HSE06 hybrid DFT predicts that NiPt [I4_1/amd] has a computed band gap Eg of 0.00 eV. As measured, Pt0.5Ni0.5 (alloy, disordered fcc, Fm-3m) has a band gap of 0 eV (a metal, no gap).

DD-RSH-CAM predicts that Tm3AlO6 [Cmc2_1] (remark: 4f levels left out) has a computed band gap Eg of 7.52 eV.

HSE06 hybrid DFT predicts that RbCrP2O5S2 [C2] has a computed band gap Eg of 3.92 eV.

HSE06 hybrid DFT gives Dy(HCO2)3 [R3m] (remark: 4f levels left out) a computed band gap Eg of 5.84 eV.

HSE06 hybrid DFT predicts that C10H4Br4N2 [P-1] has a computed band gap Eg of 4.52 eV.

GW (G₀W₀@r2SCAN) gives MgSnSb2 [I-42d] a computed band gap Eg of 1.10 eV.

DFT (PBEsol) predicts that SrLiCuO2 [P-4m2] ((2+2) SL) has a computed band gap Eg of 1.84 eV.

AM05 predicts that TiIrRuGe [I-4m2] has a computed band gap Eg of 0.00 eV.

HSE12s predicts that MgCd3O4 [Pmmm] (ε_biax = +3% in the (001) plane, all other strains zero) has a computed band gap Eg of 1.47 eV.

PBEsol+SOC gives Sr2CrNbO6 [Fm-3m] (remark: not the ground state) a computed band gap Eg of 0.45 eV. Measurements on it find a band gap of 2.36 eV (diffuse reflectance).

GW (G₀W₀@r2SCAN) gives YMoN3 [P2_1/m] a computed band gap Eg of 2.27 eV.

r2SCAN meta-GGA predicts that Ba4Rh3Cu [Pmm2] has a computed band gap Eg of 0.00 eV.